First-principles data

Calculations on NaBCl4 [I-42m] with r2SCAN meta-GGA yield an electronic permittivity of 2.54, a lowest optical vibration of 54 cm⁻¹, a highest vibration at Γ, with the longitudinal shift of 712 cm⁻¹ and a frequency of Na in step with its own copies of 105 cm⁻¹.
Calculations on HgAsO3 [P-31m] with r2SCAN meta-GGA yield an electronic permittivity of 4.17.
With r2SCAN meta-GGA, we obtain for Li$_2$PtSe$_2$ [Cmc2$_1$, orthorhombic] an electronic permittivity of 8.46.
Calculations on KAlO$_2$ [Ima2, orthorhombic] with r2SCAN meta-GGA yield an electronic permittivity of 2.59.
Calculations on LuBi2S4Cl [C2/m] with r2SCAN meta-GGA yield an electronic permittivity of 8.25.
With r2SCAN meta-GGA, we obtain for Ga$_2$SnSiS$_6$ [P1, triclinic] an electronic permittivity of 5.83.
In experiments on PbI2 (P-3m1), the electronic permittivity is 7.2 (single crystal, in the basal plane, 300 K, spectroscopic ellipsometry). With r2SCAN meta-GGA, we obtain for PbI$_2$ [P2$_1$/m, monoclinic] an electronic permittivity of 6.23.
With r2SCAN meta-GGA, we obtain for delafossite YCuO2 [R-3m] an electronic permittivity of 4.63, a lowest optical vibration at Γ of 127 cm⁻¹ and a highest vibration at Γ, with the longitudinal shift of 725 cm⁻¹.
In the lab, NaN3 (R-3m) shows an electronic permittivity of 2.2. With r2SCAN meta-GGA, we obtain for beta-NaN$_3$ an electronic permittivity of 2.27, a lowest optical vibration at Γ of 124 cm⁻¹ and a highest vibration at Γ, with the longitudinal shift of 2273 cm⁻¹.
Calculations on KI$_5$O$_{12}$ [C2, monoclinic] with r2SCAN meta-GGA yield an electronic permittivity of 3.88, a lowest optical vibration at Γ of 49 cm⁻¹, a highest vibration at Γ, with the longitudinal shift of 829 cm⁻¹ and a mean frequency of the polar vibrations of 67 cm⁻¹.
Calculations on pseudobrookite-type Sc$_2$TiO$_5$ with r2SCAN meta-GGA yield an electronic permittivity of 4.44, a lowest optical vibration of 102 cm⁻¹, a highest vibration at Γ, with the longitudinal shift of 861 cm⁻¹, a largest principal refractive index of 2.14 and a largest principal Born charge of Sc of 3.98 e.
Calculations on Ba$_4$H$_4$ICl$_3$ [P4mm, tetragonal] with r2SCAN meta-GGA yield an electronic permittivity of 3.58.
With r2SCAN meta-GGA, we obtain for LiO$_2$ [C2/m, monoclinic] an electronic permittivity of 3.47.
With r2SCAN meta-GGA, we obtain for KHgScTe$_3$ [Cmcm, orthorhombic] an electronic permittivity of 8.21, a lowest optical vibration of 29 cm⁻¹, a highest vibration at Γ, with the longitudinal shift of 227 cm⁻¹, a largest principal refractive index of 3.16 and a largest principal Born charge of Sc of 5.04 e.
Calculations on arsenopyrite-type RuSbTe [P2$_1$/c, monoclinic] with r2SCAN meta-GGA yield an electronic permittivity of 19.91.
Calculations on ScCl3 [R-3] with r2SCAN meta-GGA yield an electronic permittivity of 3.27.
With r2SCAN meta-GGA, we obtain for Cs$_2$AgNbTe$_4$ [Fddd, orthorhombic] an electronic permittivity of 5.49.
Calculations on Nd$_2$WO$_6$ [P2$_1$2$_1$2$_1$, orthorhombic] with r2SCAN meta-GGA yield an electronic permittivity of 4.36, a lowest optical vibration at Γ of 61 cm⁻¹, a highest vibration at Γ, with the longitudinal shift of 834 cm⁻¹ and a mean frequency of the polar vibrations of 187 cm⁻¹.
With r2SCAN meta-GGA, we obtain for NaHfF$_5$ [Pnma, orthorhombic] an electronic permittivity of 2.06, a lowest optical vibration at Γ of 20 cm⁻¹ and a highest vibration at Γ, with the longitudinal shift of 619 cm⁻¹.
Calculations on SrPr$_2$Sc$_2$O$_7$ [I4/mmm, tetragonal] with r2SCAN meta-GGA yield an electronic permittivity of 4.36, a lowest optical vibration of -29 cm⁻¹, a highest vibration at Γ, with the longitudinal shift of 734 cm⁻¹, a largest principal refractive index of 2.11 and a largest principal Born charge of Sc of 4.02 e.
With r2SCAN meta-GGA, we obtain for UV$_2$O$_8$ [Pnma, orthorhombic] an electronic permittivity of 4.41.
Calculations on HoCuSnCl6 [P3] with r2SCAN meta-GGA yield an electronic permittivity of 3.35, a lowest optical vibration at Γ of 48 cm⁻¹, a highest vibration at Γ, with the longitudinal shift of 297 cm⁻¹ and a mean frequency of the polar vibrations of 96 cm⁻¹.
Calculations on Rb$_2$PbSb$_4$Te$_8$ [P2/m, monoclinic] with r2SCAN meta-GGA yield an electronic permittivity of 15.92.
Calculations on BaB$_2$O$_3$F$_2$ [P321, trigonal] with r2SCAN meta-GGA yield an electronic permittivity of 2.76, a lowest optical vibration at Γ of 74 cm⁻¹ and a highest vibration at Γ, with the longitudinal shift of 1236 cm⁻¹.